{"formula": "B3 AlP", "xc": "B3LYP", "highest phonon at Γ with LO-TO splitting [cm⁻¹]": 496, "LO phonon at Γ [cm⁻¹]": 496, "measured": "zone-centre LO phonon = 61.98 meV, or 499.9 cm⁻¹ (zincblende, 300 K)"}
{"formula": "Tl3V2F7", "sg": "#139", "xc": "r2SCAN+U shifted to the HSE06 gap", "refractive index at 589 nm (across c)": 1.92, "refractive index at 589 nm (along c)": 1.96}
{"formula": "largely disordered Lu3Ir on amorphous HfSiO4 with 2 O/nm² between them", "xc": "r2SCAN with HSE06 band edges", "remark": "a learned potential made the glass; doubtful", "hole barrier [eV]": 5.032}
{"formula": "V3O5", "sg": "#2", "xc": "r2SCAN+U", "volume [Å³ per atom]": 10.3, "measured": "V3O5 (C2/c): volume = 10.17 Å³/atom (diffraction)"}